Computed values

## (010)-oriented O2Si surface (Cc), 8.7 Å slab
DFT (LDA) results
calculated Eg (direct): 1.617 eV
experimental value: bulk O2Si (P42/mnm): optical gap 8.75 eV (single crystal, 290 K, optical absorption threshold)